When Sr6Ga3O (Cmc21) is calculated with r2SCAN, the nearest neighbours (Sr–O) is 2.34 Å, the nearest neighbours (Ga–Ga) is 2.55 Å and the nearest neighbours (Sr–Ga) is 3.16 Å.
We ran r2SCAN on YNb2B6 (P6/mmm) and found that its absorption of a small sphere in water (400 to 700 nm) is 16 μm²/μm³ and its absorption of a small sphere in water (700 to 1350 nm) is 6.8 μm²/μm³.
When LaZrNi8B2 (P6/mmm) is calculated with r2SCAN, the width of hyperbolic range is 0.00 eV and the mean interband ε2 from 800 to 2500 nm is 52.
We ran r2SCAN with HSE06 band edges on Al on Zn's site in BaZn(CO3)F2 (P63/m) and found that its transition level above valence band (+1/0) is 6.06 eV, its transition level below conduction band (+1/0) is 1.08 eV, its transition level above valence band (0/-1) is 6.15 eV and its transition level below conduction band (0/-1) is 1.00 eV.
When In2AlAsSe2S (Cm) is calculated with r2SCAN+rVV10, the calculated least direct gap is 0.75 eV.
When tetragonal Mg2CoH5 is calculated with r2SCAN, the volume is 8.0 Å³/atom.
We ran r2SCAN+U on MgFe2(PO4)2 (P1) and found that its mean Bader charge (Mg) is 1.78 e, its mean Bader charge (Fe) is 1.52 e, its mean Bader charge (P) is 3.88 e and its mean Bader charge (O) is -1.57 e.
We ran r2SCAN on double perovskite Sr2LuIrO6 and found that its shear modulus is 66.0 GPa, its Young's modulus is 174 GPa, its Poisson ratio is 0.32, its density is 7.92 g/cm³, its hydrostatic bulk modulus is 158 GPa and its universal anisotropy index is 0.25.
We ran r2SCAN on Y2Cu2Ga3 (Cmcm) and found that its unscreened plasma energy of free electrons is 3.38 eV, its least unscreened plasma energy over polarisations is 3.13 eV, its lowest plasmon is 14.02 eV, its sunlight absorbed by an opaque piece is 45 %, its daylight through a 10 nm film is 29 % and its width of hyperbolic range is 0.00 eV.
We ran r2SCAN on calcite (CaCO3) (at 300 K) and found that its median speed (heat carriers) is 3.3 km/s.
When CaNi6Al12 (R-3m) is calculated with r2SCAN, the reflectance (450 nm) is 57 %, the reflectance (550 nm) is 60 %, the reflectance (633 nm) is 61 % and the reflectance (650 nm) is 61 %.
We ran r2SCAN+rVV10 on Y3AuTe2 (Fddd) and found that its states at Fermi level with spin-orbit coupling is 0.67 per eV per atom.
When BaSrGeS4 (P21/m) is calculated with r2SCAN+rVV10, the mean electron mass is 1.10 m_e.
We ran LDA on CoIrSb2O8 (P-1) (+1.5% biaxial strain in the (010) plane) and found that its density of states within about 0.4 eV of the Fermi level is 0.525 states/eV per atom.
When Tc2Ru5Ir (Amm2) is calculated with r2SCAN, the nearest neighbours (Tc–Ru) is 2.65 Å and the nearest neighbours (Tc–Ir) is 2.67 Å.
When β′-MgAg is calculated with r2SCAN, the elastic constant (C11) is 90.0 GPa, the elastic constant (C12) is 61.2 GPa and the elastic constant (C44) is 54.8 GPa. As measured, it has a C11 of 87.2 GPa (beta', single crystal, 77 K), a C12 of 56.4 GPa (at 300 K, by ultrasonic pulse-echo, on a single crystal) and a C44 of 48 GPa (B2, single crystal, 298 K).
When VMnCo4Ga2 (R-3m) is calculated with r2SCAN, the energy of formation is -0.30 eV/atom.
We ran HSE06 + spin-orbit coupling on Sn2As2Te5 (P-3m1) and found that its undoped carriers of each sign (300 K) is 5.6e+17 per cm³, its undoped carriers of each sign (600 K) is 1e+19 per cm³ and its undoped carriers of each sign (900 K) is 3.7e+19 per cm³.
We ran r2SCAN on Mg3Au2Zn2 (Cmmm) and found that its colour CIELAB (L*) is 91, its colour CIELAB (a*) is 1, its colour CIELAB (b*) is 4 and its colour CIELAB (C*) is 4.
We ran HSE06 on EuCuSeF (P4/nmm) and found that its electronic permittivity is 5.59, its refractive index is 2.36, its birefringence is 0.318, its reflectance below the gap is 0.164 and its electronic polarisability is 10.2 Å³ per formula unit.
When Y6As2TeS3 (C2/m) is calculated with r2SCAN, the volume is 23.6 Å³/atom.
When TaNbS (P4mm) is calculated with vdW-DF3-opt1, the volume is 16.8 Å³/atom.
When HfZrRh2Sb2 (Pm) is calculated with r2SCAN, the energy above hull is 0.0 meV/atom, the cohesive energy is 5.77 eV/atom, the density is 9.64 g/cm³ and the formation energy with spin-orbit coupling is -1.094 eV/atom.
We ran PBEsol on YCuIn (P63/mmc) and found that its lowest optical phonon at the zone centre (negative if imaginary) is 33.06 cm⁻¹.
We ran r2SCAN on Ca2YGa8 (Immm) and found that its mean Bader charge (Ca) is 1.39 e, its mean Bader charge (Y) is 1.66 e and its mean Bader charge (Ga) is -0.56 e.
When the Ba3RuN3 (0001) surface (P63/m) (8.2 Å film) is calculated with PBEsol, the calculated band gap is 0.00 eV.
We ran r2SCAN on ScPd4Ag3 (I4/mmm) and found that its plasma frequency is 3.87 eV, its rms Fermi velocity is 5.03 ×10⁵ m/s, its resistivity times mean free path is 19.7 ×10⁻¹⁶ Ω m², its lowest plasma frequency is 3.75 eV, its highest plasma frequency is 4.11 eV and its resistivity times mean free path along best axis is 17.9 ×10⁻¹⁶ Ω m².
We ran r2SCAN on CaMnSn (P4/nmm) and found that its mean phonon frequency is 140 cm-1, its Debye temperature of the mean phonon frequency is 268 K, its widest phonon gap is 0 cm-1, its zero point energy is 26.0 meV/atom and its isochoric specific heat at 298 K is 0.336 J/(g K).
We ran DD-r2SCANH on LiZrRuAs (F-43m) and found that its calculated smallest direct gap is 1.816 eV.
When CaMgAsN3 (P21) is calculated with r2SCAN, the energy of formation is -0.72 eV/atom.
We ran MACE-MPA-0 (machine-learned potential) on NaAuSe (Cmme) and found that its lowest optical phonon at the zone centre (negative if imaginary) is 46.61 cm⁻¹.
We ran r2SCAN+rVV10 on Li2PoBr6 (P-31m) and found that its distance to the next valence band is 0.13 eV.